Simulation summary

We ran r2SCAN+rVV10 on C₁₇H₁₆O₂ [P2₁, #4] and found that its volume is 8.8 Å³/atom.

When Al [Fm-3m] is calculated with PBEsol, the volume is 16.2 Å³/atom. In the lab, it shows a volume of 16.60 Å³/atom (diffraction).

We ran r2SCAN on Cr₈MgGa [P1̄, #2] and found that its volume is 12.1 Å³/atom.

When Rb7Fe2O8 [P21/c] is calculated with r2SCAN+U, the volume is 20.3 Å³/atom.

We ran r2SCAN on YMnRuSi2 [I-4m2] and found that its volume is 16.3 Å³/atom.

When wurtzite magnesium telluride [P6₃mc, #186] is calculated with r2SCAN+rVV10, the volume is 33.4 Å³/atom. As measured, MgTe (P63mc) has a volume of 33.00 Å³/atom (diffraction).

When BaCuIrO₅ [C2/c, #15] is calculated with r2SCAN+U, the volume is 13.6 Å³/atom.

When ScRhPtSn [I4̄m2, #119] is calculated with r2SCAN+rVV10, the volume is 16.8 Å³/atom.

When MgZr₂Ti [P4/mmm, #123] is calculated with PBEsol, the volume is 20.9 Å³/atom.

We ran vdW-DF-C09 on In2GaTe2S [P4mm] (at 4 GPa) and found that its volume is 26.0 Å³/atom.

When K2NiF4-type calcium orthogermanate is calculated with MACE-MPA-0 (machine-learned potential), the volume is 12.1 Å³/atom. As measured, Ca2GeO4 (Pnma) has a volume of 14.46 Å³/atom (295 K, diffraction).

We ran optPBE-vdW on Nb₅Pd [Cmmm, #65] (ε_biax = +1% in the (010) plane) and found that its volume is 17.8 Å³/atom.